Computed values

formula & symmetry & case & theory & result & expt. \\
\hline
NdCu4Al8 & I4/mmm, #139 & - & DFT (r2SCAN) & interband imaginary permittivity ε″ at 0.5 eV 84; interband imaginary permittivity ε″ at 0.75 eV 76; interband imaginary permittivity ε″ at 1 eV 47; interband imaginary permittivity ε″ at 1.25 eV 47; interband imaginary permittivity ε″ at 1.5 eV 37; interband imaginary permittivity ε″ at 2 eV 31 & - \\
FrGaP & Immm & - & r2SCAN+rVV10 & onset of interband transitions 0.76 eV; solar energy absorption of an opaque layer 76 %; T_lum (film thickness 10 nm) 69 %; spectral width of the hyperbolic regime 0.05 eV; mean ε2 over 800–2500 nm (interband only, no Drude term) 2.4 & - \\
Fe3Ni4Zn & Pmmm, #47 & - & DFT (r2SCAN) & slope of ln(magnetic moment) vs. ln(volume) 0.48 & - \\
ThPS & P4/nmm, #129 & - & hybrid DFT (HSE06) & computed E_gap 0.00 eV & band gap 0 eV (metallic, no gap) \\
double perovskite bismuth iron chromium oxide & - & - & r2SCAN+U & energy above the hull (EAH) 20 meV per atom; density ρ 8.42 g/cm^3; formation energy E_f calculated with spin–orbit coupling (SOC) -1.591 eV atom⁻¹ & - \\
Nb12VAl3 & Pmmm, #47 & - & DFT (r2SCAN) & T_C 110 K; mean-field ordering temperature 175 K; θ_CW 175 K; spin-wave bandwidth 201 meV & - \\
In2TeS4 & C2/m, #12 & -1.5% (001) biaxial strain & rVV10 & atomic volume 26.4 Å³/atom & - \\
C5H5FAtN & P2_1/m, #11 & - & r2SCAN+D4 & formation energy per atom -0.27 eV atom⁻¹ & - \\